DFT results

## Li2W2O7 (P-1), at 300 K
r2SCAN results
lattice thermal conductivity κ$_{L}$ in the a direction: 6.1 W m-1 K-1
lattice thermal conductivity along the b axis: 3.0 W m-1 K-1
κ$_{lat}$ (c axis): 4.2 W m-1 K-1

## SrPt5 (P6/mmm), (11-21) surface
r2SCAN results
surface energy σ: 1.61 J m-2

## Cu$_{8}$P (copper phosphide) (I4/mmm, No. 139), (100)-oriented surface, 7.6 Å film
PBEsol results
workfunction: 4.50 eV

## GeZr$_{3}$O$_{8}$ (I$\bar{4}$2m, No. 121)
PBEsol results
V/N: 10.9 Å^3/atom
experimental value: volume 10.91 Å³/atom (diffraction)